Calculated properties

Mn₃Fe₂Se₆ in C2, no. 5 by DFT-HSE06 => calculated least direct gap 1.55 eV
TiTaSi₄ in P2/c, no. 13 by DFT-PBE => calculated band gap 0.00 eV
LiGeSbTe₃ in R3m, no. 160 by r2SCAN+rVV10 => density 5.51 g/cm³, energy above competing phases 59 meV/atom, cohesive energy 2.98 eV/atom
Re₆Co₁₆Si₇ in Fm3̄m, no. 225 by DFT-r2SCAN => density 11.33 g/cm³, cohesive energy 5.45 eV/atom, states at Fermi level 1.103 per eV per atom
ordered Ga₀.₈₇₅Al₀.₁₂₅ in Pm, no. 6, wavelength: 633, thickness: 10 by r2SCAN+rVV10 => least plasma energy over polarisations 2.29 eV, reflectance at 633 nm 64 %, plasmonic quality −ε1/ε2 at 633 nm 0.00, lightness L* 86, redness a* -2, yellowness b* -7
B2 BeNi by PET-OMAD-S (machine-learned potential) => bulk modulus 178 GPa
AgSn₂F₅ in I4/mmm, no. 139 by r2SCAN+rVV10 => volume 15.8 Å³/atom
FeCoSi in P3m1, no. 156 by DFT-r2SCAN => volume 10.7 Å³/atom
K₂PdBr₃F₃ in P3m1, no. 156 by r2SCAN+rVV10 => calculated least direct gap 1.30 eV
NiCu₂Ag in P4/mmm, no. 123 by DFT (LDA) => lowest optical phonon at the zone centre (negative if imaginary) 135.2 cm⁻¹
anti-K2NiF4-type Ca₄Sb₂O by diffusion Monte Carlo on cohesion (with LDA's fixed nodes) => cohesive energy by diffusion Monte Carlo 3.96 eV per atom
NaAlSi in P4/nmm, no. 129, +1% (001) biaxial strain by SevenNet-0 (machine-learned potential) => volume 21.4 Å³/atom; vs observed: unstrained NaAlSi (P4/nmm): volume 21.03 Å³/atom (diffraction)
La₃CuAl₃Ge₂ in P6̄2m, no. 189 by DFT-PBEsol => density 5.97 g/cm³, states at Fermi level 0.52 per eV per atom
Sc₂Fe in I4/mcm, no. 140 by DFT-PBEsol => lowest optical phonon at the zone centre (negative if imaginary) -44.03 cm⁻¹
VMo₂P₃ in P6̄2m, no. 189 by DFT-r2SCAN => net moment 0.00 μB/atom
K₂CaZrO₄ in C2/m, no. 12 by DFT-r2SCAN => density 3.77 g/cm³, energy above competing phases -14 meV/atom, cohesive energy 5.44 eV/atom
PdPt₃ in P6₃/mmc, no. 194 by DFT-r2SCAN => net moment 0.00 μB/atom
K₈Ni₂Mo₃O₁₆ in P1, no. 1 by r2SCAN+U => volume 19.1 Å³/atom
pyrite-type OsO₂ by DFT-r2SCAN => density 12.71 g/cm³, energy above competing phases 75 meV/atom, cohesive energy 5.57 eV/atom, states at Fermi level 0.43 per eV per atom; vs observed: OsO2 (P42/mnm): cohesive energy 5.47 eV per atom (heats of formation); OsO2 (tetragonal, P42/mnm): density 11.4 g/cm³ (298 K)
ε-FeSi, P = 4 GPa by DFT (LDA) (remark: doubtful: the gap is so narrow that the bands may be crossed or inverted) => calculated smallest direct gap 0.144 eV; vs observed: FeSi (P213) at ambient pressure: smallest direct gap 0.08 eV (single crystal, 4.2 K, infrared reflectivity and THz spectroscopy)
wurtzite CdS in P63mc, at 4.5 GPa by DFT-PBEsol => lattice constant a 4.042 Å, lattice constant c 6.587 Å, density 5.149 g/cm³, mean distance to the nearest neighbour 2.473 Å, shortest distance from S to its first shell of neighbours 2.473 Å, longest distance from S to its first shell of neighbours 2.476 Å; vs observed: CdS (greenockite, P63mc) at ambient pressure: density 4.8261 g/cm³ (X-ray); CdS (wurtzite, P63mc) at ambient pressure: a = 4.137 Å (300 K)
LaGa₄ in I4/mmm, no. 139 by DFT-PBEsol => logarithmic mean energy of the phonons that couple 9.4 meV, London penetration depth without defects 48 nm, coherence length without defects 1344 nm, product of λ and the phonons' mean square energy 82 meV²
MgZrS₂ in P6₃/mmc, no. 194 by DFT-PBE => net moment 0.00 μB/atom
PdBF7 in P21 by DFT-r2SCAN => volume 14.5 Å³/atom
V₂CrBC₂ in Cmcm, no. 63 by DFT-PBE => energy of formation -0.52 eV/atom
Rb₂BiSe₆ in R3̄, no. 148 by r2SCAN+rVV10 => share of sunlight that a flat surface absorbs 73 %, plasmonic quality −ε1/ε2 at 633 nm 0.00, reflectance at 633 nm 21 %, transmittance of daylight through a film 200 nm thick 2 %, contrast of the reflectance between polarisations at 633 nm 0 points
KScO₂ in R3̄m, no. 166 by DFT-HSE06 => calculated band gap 5.37 eV
rock-salt CeP by DFT-PBE => volume 24.5 Å³/atom; vs observed: volume 25.63 Å³/atom (diffraction)
litharge (PbO), sheet, 4 layers thick by rev-vdW-DF2 => cleavage energy 0.29 J/m2
LaCrO4 in I41/amd by DFT-PBE => energy of formation -2.65 eV/atom
Hg₂Zn₂(SO₄)₃ in Cc, no. 9 by r2SCAN+rVV10 => energy of formation -1.37 eV/atom
Ca(OH)Br in C2/m, no. 12 by DFT-HSE06 => calculated least direct gap 5.96 eV